DFT results

Formula & Symmetry & System & Method & Remark & Result & observed \\
\hline
TeMoO$_{6}$ & P4/mbm & at 20 GPa & r²SCAN & - & atomic volume 11.6 A^3/atom & - \\
Ca$_{7}$F$_{12}$ & P$\bar{1}$ & - & r²SCAN+rVV10 & - & ΔH$_{f}$ -4.01 eV/atom & - \\
KNaCaSn & P4/nmm & - & HSE & - & calculated E$_{g}$ 1.19 eV & - \\
AuInO2 & P63/mmc & - & PET-OMAD-S (machine-learned potential) & - & B$_{0}$ 132 GPa & - \\
Sr3NBi & Pm-3m & - & WC & - & calculated E$_{g}$ 0.15 eV & band gap = 0.89 eV (powder, diffuse reflectance) \\
SrGaSnH & P3m1 & - & r²SCAN & without LO-TO splitting & highest Γ-point phonon frequency 1250 cm^-1 & - \\
LaDyOSe2 & P4/nmm & - & r²SCAN & 4f moments left out & magnetization M 0.00 Bohr magnetons per atom & - \\
PbB2O3F2 & P3 & - & r²SCAN+rVV10 & - & B$_{0}$ 80 GPa & - \\
LaSnI & P-3m1 & - & r²SCAN+rVV10 & - & crystal density 5.74 g/cm3; cohesive energy (E$_{coh}$) 4.20 eV/atom; DOS at E$_{F}$ 0.374 per eV per atom & - \\
MgAg$_{2}$Cd & Fm$\bar{3}$m & - & PET-OMAD-S (machine-learned potential) & - & atomic volume 17.8 A^3/atom & volume = 18.29 Å³/atom (diffraction) \\
Nb$_{3}$MoN$_{4}$ & P$\bar{6}$m2 & - & PET-OMat-S (machine-learned potential) & - & lowest Γ-point phonon frequency excluding acoustic modes (imaginary reported as negative) 124.6 cm^-1 & - \\
SnBiSbTe4 & R3m & sheet, 1 layer & DFT-LDA & - & energy of cleavage 0.36 J/m² & - \\
Cr2F5 & C2/c & spins ferromagnetic & vdW-DF2 & - & maximum atom-resolved spin moment 3.671 μB & Cr2F5 (C2/c): ordered moment = 3.59 μB (for Cr, 2 K, neutron powder diffraction) \\
V$_{3}$RhH & P4$_{2}$/mmc & - & r²SCAN+rVV10 & - & crystal density 7.66 g/cm3; formation energy with respect to competing phases 55 meV per atom; cohesive energy (E$_{coh}$) 4.87 eV/atom; DOS at E$_{F}$ 0.71 per eV per atom & - \\
Hf$_{5}$Ni$_{8}$Ir$_{2}$Pt$_{5}$ & P4/mmm & - & r²SCAN & - & crystal density 15.90 g/cm3; formation energy with respect to competing phases -12 meV per atom; cohesive energy (E$_{coh}$) 6.36 eV/atom; DOS at E$_{F}$ 0.31 per eV per atom & - \\
Sn$_{2}$GeSi & P$\bar{4}$m2 & +3.6% equibiaxial strain in (001) & r²SCAN & - & length of lattice vector a 4.448 Å; unit-cell parameter c 5.878 Å; crystal density 4.827 g/cm3; average nearest-neighbour interatomic distance 2.659 Å; d$_{min}$(Si–first shell) 2.652 Å; d$_{max}$ from Si to its first coordination shell 2.652 Å & - \\
BaTa$_{2}$O$_{3}$(AsO$_{4}$)$_{2}$ & R32 & neutral O vacancy & r²SCAN & - & ΔM$_{tot}$ per vacancy 0.00 μB & - \\
Ca2ZnCdO4 & P-42m & - & vdW-DF2 & - & ΔH$_{f}$ -2.42 eV/atom & - \\
BaHg & Pm$\bar{3}$m & under biaxial strain of +2% in the (001) plane, other dimensions fixed & optB86b-vdW & without LO-TO splitting & highest Γ-point phonon frequency 70 cm^-1 & - \\
ZnTe containing 10^17.8 P atoms/cm³, grown at 900 °C and anion richness 0.35 (0 = anion-poor, 1 = anion-rich) & - & - & HSE (33% exchange) defect energies with mass action & - & log₁₀ of the hole density in cm⁻³ 17.69; log₁₀ of the concentration of compensating charges in cm⁻³ 13.48; μ − μ$_{sat}$ -0.700 eV & - \\
Co$_{2}$ZrSi$_{2}$ & Fmmm & - & DFT-LDA & - & atomic volume 12.8 A^3/atom & - \\
GeF$_{2}$ & P2$_{1}$2$_{1}$2$_{1}$ & - & r²SCAN+D4 & - & crystal density 3.91 g/cm3; formation energy with respect to competing phases 11 meV per atom & density = 3.64 g/cm³ (orthorhombic, 298 K) \\
CaMgGa & Pnma & - & r²SCAN, for the best-conducting or the mean polarisation & - & ħω_p of the lowest plasmon (most conductive polarisation or polarisation average) 11.86 eV & - \\
K$_{4}$BrF$_{3}$ & Pm$\bar{3}$m & - & DFT-LDA & - & v$_{t}$ (polycrystal) 2.350 km s⁻¹; Debye temperature derived from elastic moduli 276.2 K & - \\